AgAl₃As₂Se₂ [P4̄m2], T/K = 600 by r²SCAN → frequency at which the normalised accumulated lattice thermal conductivity for 100 nm crystallites reaches 50% 90 cm-1, frequency at which the normalised accumulated lattice thermal conductivity for 100 nm crystallites reaches 90% 355 cm-1
CoCuP [P4/nmm] by r²SCAN → magnetization 0.14 T, spin polarization at the Fermi level 39 %
melt-quenched amorphous (Al₂O₃)₀.₄₃₉(ZrO₂)₀.₅₆₁ by r²SCAN (remark: a learned potential made the glass) → εs 14.487
LiCrTe2 [P-3m1], spins parallel by LDA+U → maximum local spin moment 3.474 Bohr magnetons; vs expt.: LiCrTe2 (P-3m1): ordered moment = 2.36 μB (for Cr, 4 K, neutron powder diffraction)
La3Ni2Au2 [C2/m] by r²SCAN → theoretical Eg 0.00 eV
Ti₄C₂BiAs [P6̄m2] by r²SCAN → formation energy -0.81 eV per atom
Ti2Ru3RhAl2 [Pmm2], W substituting for Ru (next to 2 Al, 2 Rh, 4 Ru and 6 Ti), 1 in 12 by WC → DOS within ~0.4 eV of EF 0.517 states/eV per atom
beta-W, (110) plane strained biaxially by +2.4%, remaining dimensions unchanged by r²SCAN → lowest zone-center optical phonon frequency (negative if imaginary) 89.04 cm-1
Fe₄GaAl₃ [Im3̄m] by PBEsol → maximum local moment m_max 0.70 Bohr magnetons, magnetization 0.34 T, absolute DOS spin polarization at EF 73 %, energy of the lowest non-ferromagnetic order relative to the ferromagnetic state 18 meV per magnetic atom
beta-Si₃N₄, H-P pair (Hᵢ–P_Si) by PBE0 → transition level (2+/0) above Ev 2.68 eV, transition level (0/2-) above Ev 4.70 eV
BaZrN₂ [P4/nmm], Zr vacancy (V_Zr), defect formation energy minimized over growth conditions by r²SCAN with HSE06 band edges → defect formation energy ΔHD,q (q = +2, EF = EV) 3.41 eV, defect formation energy ΔHD,q (q = +1, EF = EV) 4.18 eV, defect formation energy ΔHD,q (q = 0, EF = EV) 5.34 eV, defect formation energy ΔHD,q (q = -1, EF = EV) 6.56 eV, defect formation energy ΔHD,q (q = -3, EF = EV) 8.78 eV
AgZrSi₂O₇ [C2], T/K = 300 by r²SCAN → median mean free path of heat carriers 5.8 nm, median group velocity of heat-carrying phonons 3.1 km s⁻¹, median τ of heat-carrying phonons 1.8 ps
HfTiGe₂O₈ [I4̄], at 8 gigapascals by HSE06+BSE → Eb (lowest direct exciton) 0.633 eV, excitation energy of the lowest-lying bright excitonic state 3.798 eV, index of refraction at 589 nm (excitons included) 2.298
InGeSiP [Pmc2₁] by r²SCAN+rVV10 → bulk modulus K 75 GPa
HgIr(PO₄)₂ [C2/m] by r²SCAN → current spin polarisation P -100 %
Ga₂Te₃ [Cc] by r²SCAN+SOC (remark: The undoped crystal's own electrons and holes change the coefficient by 10 μV/K or more up to 10¹⁸ per cm³ at 900 K, and the second set's often at heavier doping and lower temperature too. Those values hang on the gap, and on giving electrons and holes the same relaxation time. r2SCAN usually makes a gap too narrow. HSE06 gives these bands a gap of 1.15 eV) → intrinsic Seebeck coefficient at 600 K with DOS scattering 220 uV/K, intrinsic Seebeck coefficient at 900 K with DOS scattering 126 uV/K
AgMnO₃ [Im3̄] by r²SCAN+U → local magnetic moment on Mn 3.15 Bohr magnetons, local magnetic moment on O -0.04 Bohr magnetons
LaSi₂P₆ [Cmc2₁], P vacancy (V_P), 4a site at x = 0, y = 0.08, z = 0.72, growth conditions giving the lowest defect formation energy by r²SCAN with HSE06 band edges → defect formation energy ΔHD,q (q = +1, EF = EV) 1.31 eV, defect formation energy ΔHD,q (q = 0, EF = EV) 2.29 eV, defect formation energy ΔHD,q (q = -1, EF = EV) 2.69 eV, defect formation energy ΔHD,q (q = -2, EF = EV) 3.39 eV, defect formation energy ΔHD,q (q = -3, EF = EV) 4.53 eV
Y₄Ir₃Pd [P4/mmm] by r²SCAN → reflectivity (450 nm) 35 %, reflectivity (550 nm) 48 %, reflectivity (633 nm) 60 %, reflectivity (650 nm) 62 %
Y₂GaSi [P2₁/m] by r²SCAN → nearest-neighbour bond length d(Ga–Si) 2.53 angstrom, nearest-neighbour bond length d(Y–Si) 3.00 angstrom
Sc12ZnIn3 [P4/mmm] by r²SCAN → nearest-neighbour Sc–Sc distance 3.10 angstrom, nearest-neighbour bond length d(Sc–Zn) 3.10 angstrom, nearest-neighbour bond length d(Sc–In) 3.18 angstrom
CrRu [P63/mmc] by PBEsol+DMFT at 600 K with a fixed double counting, paramagnetic → DMFT spectral gap in the paramagnetic state 0.0 eV, DMFT mass enhancement 1/Z 1.22, linear specific-heat coefficient γ (DMFT, per f.u.) 5.2 mJ/(mol K²), DMFT instantaneous local magnetic moment 1.947 Bohr magnetons, local magnetic moment at long times in dynamical mean-field theory 0.18 Bohr magnetons
Cr₂F₅ [C2/c] by r²SCAN+U → ⟨q_Bader⟩(Cr) 1.86 e, ⟨q_Bader⟩(F) -0.74 e
AgYS₂ [R3m] by LDA → average volume per atom 21.9 Å³ per atom
KLiPO₃F·H₂O [P2₁/c], p-type carriers by r²SCAN+SOC (remark: The holes are so heavy that they may hop rather than move in bands, which the calculation assumes) → maximum PF/τ at 300 K 1.9 ×10¹⁰ W/(m K² s), maximum PF/τ at 600 K 1.5 ×10¹⁰ W/(m K² s), maximum PF/τ at 900 K 1.3 ×10¹⁰ W/(m K² s)
cinnabar (HgS) [P3₂21] by r²SCAN+SOC → intrinsic σ/τ along the a axis at 900 K 0.00032 ×10¹⁸ per Ω m s, undoped electrical conductivity over relaxation time along the c axis at 900 K 0.00042 ×10¹⁸ per Ω m s
Tl₂SnO₃ [Pnma] by r²SCAN → one-dimensional rms displacement of Tl atoms at 298 K 0.135 angstrom, one-dimensional rms displacement of Sn atoms at 298 K 0.079 angstrom, one-dimensional rms displacement of O atoms at 298 K 0.097 angstrom
HfZrO₄ [Pc], Y-Ta pair (Y_Hf–Ta_Hf), ordered alloy by HSE06 (remark: some electrons of Ta_Hf–Y_Hf(-4) may be the host's own; some electrons of Ta_Hf(-3) may be the host's own) → binding energy Eb (Ta_Hf (q = -3) + Y_Hf (q = -1) -> (Ta_Hf-Y_Hf) (q = -4), energy cost of separating the pair) -0.29 eV
Mg4SnS3Te2 [Cm] by HSE06 → theoretical Eg 1.14 eV
KCoTiSe₃ [P2₁/m] by r²SCAN → mean Bader atomic volume of potassium 21.4 Å3, mean Bader atomic volume of cobalt 13.2 Å3, mean Bader atomic volume of titanium 9.9 Å3, mean Bader atomic volume of selenium 31.5 Å3
Y₃RhCu₂ [P3̄m1] by r²SCAN → nearest-neighbour bond length d(Y–Cu) 2.97 angstrom, nearest-neighbour bond length d(Y–Rh) 2.97 angstrom
Na₃Fe₂S₄ [Pnma] by r²SCAN → nearest-neighbour bond length d(Fe–S) 2.27 angstrom, nearest-neighbour bond length d(Na–S) 2.81 angstrom